Compound & Space group & System & Theory & Remark & Result & measured \\
\hline
C26H24N2O6 & No. 2 & - & r2SCAN+rVV10 & - & field gradient Vzz (N) 4.06 ×10²¹ V/m²; field gradient's asymmetry (N) 0.31; quadrupole coupling size (N) 2.01 MHz; highest NQR line (N) 1.66 MHz & - \\
Hf2CoSb & No. 11 & - & DFT (r2SCAN) & - & field gradient Vzz (Co) -4.82 ×10²¹ V/m²; field gradient's asymmetry (Co) 0.04; quadrupole coupling size (Co) 49.0 MHz; highest NQR line (Co) 10.5 MHz; field gradient Vzz (Sb) -1.94 ×10²¹ V/m²; field gradient's asymmetry (Sb) 0.25 & - \\
Cs2Dy2HfS6 & No. 12 & - & r2SCAN+rVV10 & - & electron mass (along b) 0.36 m_e; electron mass (at 16° from [101]) 0.77 m_e; electron mass (at 2° from [10−1]) 1.7 m_e & - \\
AgV2Br6 & P-31m & - & r2SCAN+U+rVV10 & - & absorption of a small sphere in water (400 to 700 nm) 2.1 μm²/μm³; absorption of a small sphere in water (700 to 1350 nm) 1.8 μm²/μm³ & - \\
BaNb4O11 & No. 182 & - & DFT (r2SCAN) & - & electronic permittivity 5.72; refractive index 2.39; birefringence 0.080; reflectance below the gap 0.168; electronic polarisability 31.6 Å³ per formula unit; highest polar longitudinal frequency 854 cm-1 & - \\
Sc4Rh3Ag & No. 123 & - & DFT (r2SCAN) & - & interband ε2 (3 eV) 7.2; interband ε2 (5 eV) 11 & - \\
C10H8N2Se & No. 2 & - & r2SCAN+rVV10 & - & mean Bader basin volume (C) 10.5 Å³; mean Bader basin volume (H) 6.1 Å³; mean Bader basin volume (N) 16.0 Å³; mean Bader basin volume (Se) 29.0 Å³ & - \\
Zn5Te4Se & No. 156 & - & r2SCAN+rVV10 & without LO-TO splitting & highest zone-center phonon 231 cm-1 & - \\
TaPtZn & P-62m & - & DFT (r2SCAN) & - & interband ε2 (3 eV) 16; interband ε2 (5 eV) 9.6 & - \\
Sr2Ni4Ga3 & Cmce & - & DFT (r2SCAN) & - & states at the Fermi level 0.52 per eV per atom & - \\
L12 Fe3Pt & - & - & r2SCAN+DMFT at 600 K with a fixed double counting & - & magnetic ions' share of the states at the poorer edge of the gap by DMFT, taken as 0 if there is no gap or a wide band sets it 0.00 % & - \\
HfTi7N8 & No. 12 & point defect Mo_Ti (site 4 of 4), 1/21 substitution & hybrid DFT (HSE06) & doubtful: the cells may differ in a second way, such as a distortion that only some of them made, so their differences needn't come from the stated change & density of states within about 0.4 eV of the Fermi level 0.289 states/eV per atom & - \\
CrPd12Pt3 & No. 123 & - & DFT (r2SCAN) & - & states at the Fermi level per eV per atom of its element (Cr 3d) 1.50; states at the Fermi level per eV per atom of its element (Pd 4d) 1.21; states at the Fermi level per eV per atom of its element (Pt 5d) 1.41 & - \\
ScO2 & No. 12 & - & optB88-vdW & - & volume 10.7 Å³/atom & - \\
Ba2VO3F & Pmmn & - & r2SCAN+U & - & electron density of states mass 7.6 m_e; effective density of conduction states at 300 K 5.3e+20 per cm³; distance to the next conduction band of its spin 0.00 eV; hole mass 3.9 m_e; hole density of states mass 6.5 m_e; effective density of valence states at 300 K 4.2e+20 per cm³ & - \\
bcc W(100)/InTaO4(010) & - & - & r2SCAN+rVV10 & this method failed a lab check: work of separation & work of separation 2.92 J/m² & - \\
Ca2Fe7O11 & No. 12 & - & r2SCAN+U & - & volume 10.7 Å³/atom & - \\
Ca2ZnN2 & No. 139 & point defect v_N, in the growth regime where the defect forms most readily & r2SCAN with HSE06 band edges & further charges may be stable & formation energy with Fermi level in mid gap -0.03 eV & - \\
Nb3Ga/α-Ga2O3(11-20) & - & - & DFT (r2SCAN) & - & interface energy -0.37 J/m² & - \\
ZrO2 & No. 61 & - & MACE-MPA-0 (machine-learned potential) & - & formation energy -3.49 eV/atom & ZrO2 (P21/c): formation enthalpy -1101 kJ/mol (at 298.15 K) \\
NH4NiPO4·H2O & No. 31 & - & r2SCAN+U+rVV10 & - & electrons per atom (filled shells, P 3p) 1.1; band centre from the valence band top (filled shells, P 3p) -5.13 eV; electrons per atom (filled shells, O 2p) 5.1; band centre from the valence band top (filled shells, O 2p) -3.29 eV & - \\
SeI3 & No. 12 & - & r2SCAN+rVV10 & - & mean Bader basin volume (Se) 26.5 Å³; mean Bader basin volume (I) 43.3 Å³ & - \\
Ag2ZnGeSe4 & No. 82 & - & hybrid DFT (HSE06) & - & calculated band gap 1.28 eV & - \\
Nb4AuC3 & No. 194 & - & DFT-LDA & - & formation energy -0.57 eV/atom & - \\